## TlCeS<sub>2</sub> [R-3m]
r²SCAN+rVV10 results
volume: 28.1 Å³ per atom

## CaSO<sub>4</sub> [I4<sub>1</sub>/amd]
r²SCAN results
volume: 12.4 Å³ per atom
experiment: CaSO4 (Cmcm): volume = 12.73 Å³/atom (diffraction)